crystal & space group & functional & result & experiment \\
\hline
tetragonal BaFe$_{2}$Se$_{4}$ & No. 87 & r2SCAN & maximum local spin magnetic moment μ$_{spin}$ within a sphere 3.27 μB & ordered moment 2.09 μB (for Fe, at 2 K, by neutron diffraction, on a powder) \\
monoclinic SrPd$_{2}$F$_{8}$ & No. 12 & r2SCAN & maximum local spin magnetic moment μ$_{spin}$ within a sphere 0.53 μB & - \\
monoclinic La$_{3}$Co$_{2}$Sn$_{4}$ & No. 12 & r2SCAN & maximum local spin magnetic moment μ$_{spin}$ within a sphere 1.71 μB & - \\
tetragonal Mo$_{2}$Pt$_{9}$Cu & No. 123 & r2SCAN & maximum local spin magnetic moment μ$_{spin}$ within a sphere 0.82 μB & - \\
CuFeRh4Se8 & F-43m & r2SCAN & maximum local spin magnetic moment μ$_{spin}$ within a sphere 3.36 μB & - \\
tetragonal MnAu$_{4}$Zn$_{5}$ & No. 123 & r2SCAN & maximum local spin magnetic moment μ$_{spin}$ within a sphere 3.96 μB & - \\
rhombohedral K$_{3}$AgMnCl$_{6}$ & No. 167 & r2SCAN+U+rVV10 & maximum local spin magnetic moment μ$_{spin}$ within a sphere 4.49 μB; avg. spin splitting (VBM − 1 eV to VBM) 0.005 eV; avg. spin splitting (CBM to CBM + 1 eV) 0.008 eV; energy of the most stable non-altermagnetic spin configuration with respect to the most stable altermagnetic one -0.1 meV per magnetic atom & - \\
orthorhombic beta-sodium vanadyl phosphate & - & r2SCAN+U & maximum local spin magnetic moment μ$_{spin}$ within a sphere 0.73 μB; energy of the most stable non-altermagnetic spin configuration with respect to the most stable altermagnetic one -3.3 meV per magnetic atom & - \\
orthorhombic ZrCoZn$_{2}$ & No. 63 & r2SCAN & maximum local spin magnetic moment μ$_{spin}$ within a sphere 1.03 μB & - \\
cubic ordered Na$_{1.5}$Li$_{1.5}$FeF$_{6}$ & No. 230 & r2SCAN+U & maximum local spin magnetic moment μ$_{spin}$ within a sphere 4.10 μB; avg. spin splitting (VBM − 1 eV to VBM) 0.001 eV; avg. spin splitting (CBM to CBM + 1 eV) 0.00 eV; energy of the most stable non-altermagnetic spin configuration with respect to the most stable altermagnetic one 0.2 meV per magnetic atom & - \\
monoclinic CsCrP$_{2}$O$_{7}$ & No. 14 & r2SCAN+U & maximum local spin magnetic moment μ$_{spin}$ within a sphere 2.42 μB; energy of the most stable non-altermagnetic spin configuration with respect to the most stable altermagnetic one -0.8 meV per magnetic atom & - \\